Calculated properties

Q: What does r2SCAN give for wurtz-stannite Cu2CdSiSe4?
A: The electron effective mass along c is 0.12 m_e, the electron effective mass along [100] is 0.13 m_e and the electron effective mass along [010] is 0.14 m_e.

Q: What does r²SCAN+rVV10 give for amorphous 85.1ZnO·14.9Ga2O3 (remark: a learned potential made the glass)?
A: The k_min(300 K) in the Cahill-Pohl model is 0.96 W/m·K, the high-temperature limit of the Cahill-Pohl minimum thermal conductivity is 1.1 W/m·K, the longitudinal wave velocity is 5.20 km/s and the transverse acoustic velocity is 2.57 km/s.

Task: estimate the HSE06 result for the (110) surface plane of Hf3Mn2Fe in #123 (film thickness 8.8 Å).
Answer: magnetic moment per atom 0.96 Bohr magnetons per atom

Task: estimate the r²SCAN shifted to the HSE06 gap+SOC result for TlHIF7 in #2.
Answer: 589 nm refractive index for polarization 52° off the c-axis 1.65, n (λ = 589 nm, E at 31° to a) 1.71 and principal refractive index at 589 nm (18° from b) 1.74

Q: What does r2SCAN give for Sr2Bi2O5 in #11?
A: The bulk modulus B is 50 GPa.

Task: estimate the r²SCAN+rVV10 result for InAsS4 in #82 (600 K).
Answer: 3rd-order/2nd-order force ratio in percent for thermal displacements with classical statistics 24, percentage share of four-phonon interactions in the scattering of heat-conducting phonons 21 and percent of lattice heat conduction due to interband phonon tunneling 8

Q: What does r2SCAN give for Ba2HoRuO6 in Fm-3m?
A: The vibrational free energy at 50 K is 54 meV per atom, the vibrational free energy at 100 K is 51 meV per atom, the vibrational free energy at 200 K is 38 meV per atom, the vibrational free energy at 298 K is 16 meV per atom, the vibrational free energy at 600 K is -88 meV per atom and the vibrational free energy at 1000 K is -284 meV per atom.

Q: What does PET-OMat-S (machine-learned potential) give for Ta5Pt in #65?
A: The minimum optical phonon frequency ω_min at the Γ point (imaginary modes negative) is 88.24 cm-1.

Task: estimate the r2SCAN result for the (10-14) surface plane of Ni3Al2Si3 in #160 (treated as non-magnetic).
Answer: specific surface energy 1.49 J/m2

Q: What does r2SCAN give for CrAsSe in #198?
A: The elastic stiffness constant C11 is 188 GPa, the elastic stiffness constant C12 is 39.8 GPa and the elastic stiffness constant C44 is 53.3 GPa.

Task: estimate the r²SCAN+rVV10 result for KRhSe2 in #166.
Answer: modulus of rigidity 34 GPa and Young's modulus of elasticity 86 GPa

Task: estimate the r²SCAN+rVV10 result for Sb2O5 in C2/c.
Answer: computed smallest direct gap 1.45 eV

Task: estimate the HSE06 result for CsAgSiAs2 in #67.
Answer: computed band gap 1.10 eV

Task: estimate the r²SCAN with HSE06 band edges result for a Cr(Mg) center in MgZn3Se4 in #215.
Answer: PL band width W(300 K) for electron capture by the +1 state 0.31 eV

Q: What does PBEsol give for Al8P5Sb3 in Pm (on the lattice of Ga8P5Sb3)?
A: The minimum optical phonon frequency ω_min at the Γ point (imaginary modes negative) is 26.83 cm-1.

Q: What does r²SCAN+rVV10 give for R-3m PtCoO2(0001) on P213 RuSi(100) (remark: this method failed a lab check: work of separation)?
A: The work of separation per unit area is 5.25 J/m2.

Q: What does r2SCAN give for Ti8Cu3Ag in #123?
A: The ΔE_f is -0.10 eV per atom.

Task: estimate the PBEsol result for HfMn2Ni9 in P4/mmm (+1.5% uniaxial strain along [100], other dimensions held).
Answer: density of states within about 0.4 eV of the Fermi energy 0.964 states/eV per atom, spin polarization near the Fermi level 13.97 %, largest local spin magnetic moment μ_spin 3.204 Bohr magnetons, strain-induced change in total energy 2.159 meV per atom and longitudinal stress in uniaxial tension (+) or compression (−) 4.132 GPa

Q: What does r²SCAN+rVV10 give for HgTi5S8 in C2/m (remark: the magnetic order is undecided)?
A: The magnetic moment per atom is 0.00 Bohr magnetons per atom.

When UN (Fm-3m) is measured, the ordered moment is 0.75 μB (rocksalt, for U, neutron diffraction).
Task: estimate the vdW-DF2 result for UN in Fm-3m.
Answer: U spin magnetic moment m_s 1.51 Bohr magnetons

Task: estimate the r2SCAN result for the (010) surface plane of SrRhAl4 in #63.
Answer: vacuum work function 3.90 eV

Q: What does r2SCAN give for YRh4ZnIn2 in P4/mmm (remark: metallic, and in good metals electrons carry most of the heat)?
A: The B/G is 2.21, the compressional wave velocity is 5.02 km/s, the transverse sound velocity is 2.67 km/s, the mean acoustic wave velocity is 2.98 km/s, the Debye characteristic temperature is 349 K and the minimum phonon thermal conductivity is 0.89 W/m·K.

Q: What does r²SCAN+DMFT at 600 K, paramagnetic give for Ti2ON in #123?
A: The DMFT mass enhancement is 1.33, the DMFT Sommerfeld coefficient C_el/T per formula unit is 6.7 mJ/(mol K²), the equal-time local moment from DMFT is 1.498 Bohr magnetons, the long-time local moment from DMFT is 0.19 Bohr magnetons and the computed paramagnetic-phase band gap from dynamical mean-field theory is 0.0 eV.

Task: estimate the r2SCAN result for Hf2Zr2N3 in #12.
Answer: ΔE_f -1.68 eV per atom

Q: What does PBEsol give for Sc substituting for Nb in NbAu2 in P6/mmm (1 in 9) (remark: doubtful)?
A: The ΔE_sub is -1.68 eV.

Q: What does HSE06 give for the (110) surface plane of PdAgZn2 in #225 (film thickness 6.5 Å)?
A: The computed band gap is 0.00 eV.

In the lab, PbTiO3 (tetragonal, P4mm) shows a density of 7.94 g/cm³ (calculated from crystal structure).
Q: What does PBEsol give for PbTiO3 in #74?
A: The mass density is 7.711 g/cm3, the nearest-neighbor distance averaged over all atoms is 2.034 angstrom, the a-axis length is 5.297 angstrom, the b is 5.304 angstrom, the c is 9.292 angstrom and the average distance between Ti and its 6 nearest neighbours is 1.978 angstrom.

Q: What does r2SCAN give for Au3In2Ga in #63?
A: The hyperbolic bandwidth is 0.00 eV and the mean ε2 over 800–2500 nm (interband only, no Drude term) is 42.

Q: What does r²SCAN+rVV10 with HSE06 band edges give for an Al(In) center in chalcopyrite InAlAs2 (at the allowed chemical potentials that minimize its formation energy)?
A: The midgap formation energy is 0.08 eV.

Q: What does r²SCAN+rVV10 give for SnGeTe3 in #162 (600 K) (remark: metallic, and in good metals electrons carry most of the heat; the lattice part leaves out scattering by electrons, so may be too high)?
A: The a-axis lattice thermal conductivity is 1.1 W/m·K, the LTC along the b-axis is 1.1 W/m·K and the κ_L,c is 0.49 W/m·K.

Q: What does r²SCAN+rVV10 give for C10H16Cl5Cu3N4Se2 in #15?
A: The convex hull distance ΔE_hull is 262 meV per atom, the cohesive energy per atom is 4.16 eV per atom and the mass density is 2.47 g/cm3.

Task: estimate the r²SCAN shifted to the HSE06 gap result for KMoSbO5 in #14.
Answer: 589 nm refractive index for polarization 13° off the c-axis 1.97, refractive index n along [010] at λ = 589 nm 1.98 and n (λ = 589 nm, E at 31° to a) 2.00